First-principles data

Calculations on L12 Pt3Sn with DFT (PBEsol) yield an enthalpy of formation of -0.40 eV per atom. Experimentally, it has a formation enthalpy of -200 kJ/mol, or -0.52 eV per atom (at 298 K, by direct calorimetry).
With SCAN, we obtain for lead replacing tantalum (PbTa) (3-fold site) in Ba5 O15 Ta4 (P-3m1) (1 out of 4) a net μ_spin per cell of 1 Bohr magnetons and a maximum atom-resolved spin moment of 0.305 Bohr magnetons.
With r2SCAN with HSE06 band edges, we obtain for O vacancy in La2MgNiO6 (R-3) (remark: further charges may be stable) a PL FWHM (300 K, electron capture, initial charge +2) of 0.52 eV.
With DFT (r2SCAN), we obtain for La2 Pt4 Rh1 Sn3 (P-4m2) a hyperbolic window width of 0.00 eV and an avg. Im ε_inter for λ from 800 to 2500 nm of 39.
With r2SCAN+rVV10, we obtain for the tetragonal LuVO4(100)/tetragonal CsAgO(110) interface an ideal work of separation (W_sep) of 0.37 J/m², a minimum interfacial distance of 2.82 angstrom and an interface dipole (ID) of 1.71 eV.
Calculations on β-CsBiS2 with r2SCAN+rVV10 yield a bulk-to-shear modulus ratio of 2.09, a longitudinal speed of sound of 2.66 km/s, a transverse speed of sound of 1.44 km/s, an average speed of sound of 1.60 km/s, a Debye temperature of 149 K and a lower limit of lattice thermal conductivity of 0.30 W/(m·K).
With DFT (r2SCAN), we obtain for Sc2Zr5O13 (R3) (remark: signs depend on the cell's orientation) a piezoelectric charge coefficient d11 of 0.2 pC/N, a piezoelectric charge coefficient d14 of 0.5 pC/N, a piezoelectric charge coefficient d15 of 0.7 pC/N, a piezoelectric charge coefficient d22 of 0.1 pC/N, a piezoelectric charge coefficient d31 of -0.5 pC/N and a piezoelectric charge coefficient d33 of 2.9 pC/N.
Calculations on an interstitial hydrogen atom (H_i) in O4 Sn1 Ti1 (Cm) (in the growth limit that most favours this defect) with r2SCAN with HSE06 band edges (remark: further charges may be stable) yield a defect formation energy E^f for a mid-gap Fermi level of -0.23 eV.